With r²SCAN+U, we obtain for delafossite CuFeO2 in R-3m a magnetic polarization J of 0.00 T and a magnetic energy difference ΔE = E_other − E_FM (lowest-energy other order) of -10 meV per magnetic atom. Measurements on CuFeO2 (R-3m) find a saturation moment per atom of 1.25 μB (delafossite, rhombohedral, powder, in a saturating field, 8 K, pulsed-field magnetization).

With HSE06+SOC, we obtain for n-type conduction in SrAgScTe3 in P2_1/m a thermoelectric power (TEP) at 600 K with doping of 1e+18 per cubic centimetre of -522 uV/K, a thermoelectric power (TEP) at 600 K with doping of 1e+19 per cubic centimetre of -326 uV/K and a thermoelectric power (TEP) at 600 K with doping of 1e+20 per cubic centimetre of -141 uV/K.

Calculations on Cr3MnAl2 in P4mm with r2SCAN yield a rigidity modulus of 85 GPa.

With r²SCAN with HSE06 band edges, we obtain for Hf on La's site in La2Zr2O7 in C2/m a luminescence band width at 300 K for capture of a hole by the defect with charge 0 of 0.68 eV.

With SevenNet-0 (machine-learned potential), we obtain for Ga2Si2S3O3 in P1 a lowest zone-centre optic mode frequency (negative when imaginary) of 85.16 cm^-1.

With PET-OMAD-S (machine-learned potential), we obtain for Ti2CoNiSi2 in R3m (under biaxial strain of +2% in the (0001) plane) an E(ε) − E(0) of 7.966 meV atom⁻¹ and a mean in-plane stress (negative in compression) of 3.869 GPa.

Calculations on LaScZrIr2 in I-4m2 with r2SCAN yield an elastic tensor component C11 of 131 GPa, an elastic tensor component C12 of 123 GPa, an elastic tensor component C13 of 102 GPa, an elastic tensor component C33 of 174 GPa, an elastic tensor component C44 of -0.3 GPa and an elastic tensor component C66 of 32.0 GPa.

Calculations on C13H13N3OS in P2_1 with r²SCAN+rVV10 yield an elastic tensor component C11 of 20.7 GPa, an elastic tensor component C12 of 19.2 GPa, an elastic tensor component C13 of 9.1 GPa, an elastic tensor component C22 of 25.2 GPa, an elastic tensor component C23 of 11.4 GPa and an elastic tensor component C33 of 34.1 GPa.

Calculations on RhIrZn4Ge2 in P-6m2 with r2SCAN yield a reflectance dip wavelength of 620 nm and a R at the reflectance dip of 45 %.

With r²SCAN+U+rVV10, we obtain for CuTcCl6 in C2/m an E_hull of 26 meV atom⁻¹ and a mass per unit volume of 3.43 g cm⁻³.

With r2SCAN, we obtain for the (10-11) face of La5Si3O13 in P6_3/m (half a plane of O termination above La, O, half a plane of O and LaSiO) an outward relaxation of surface O atoms relative to the slab center of -0.17 angstrom.

With r²SCAN+U, we obtain for InWO4 in Cmmm a shortest W–O distance of 1.90 angstrom and a shortest In–O distance of 2.15 angstrom.

Calculations on Ba3Pt2As4 in C2/m with r²SCAN+rVV10 yield an elastic tensor component C46 of -2.1 GPa.

Calculations on Zr3IrCu2 in Cmmm with r2SCAN yield a bulk modulus of 142 GPa.

Calculations on Cu3SbS3 in P212121 with r2SCAN yield a frequency of the most intense Raman mode of 325 cm^-1, an area % of the strongest Raman peak of 41, an absolute Raman scattering efficiency of the strongest line of 11000 ×10⁻⁹ per cm per sr, a Raman efficiency summed over all modes of 28000 ×10⁻⁹ per cm per sr and a mean ε_∞ of 9.29.

With r²SCAN+rVV10, we obtain for C14H16FN5O3 in P-1 an E_hull of 309 meV atom⁻¹, an E_coh of 4.77 eV atom⁻¹ and a mass per unit volume of 1.59 g cm⁻³.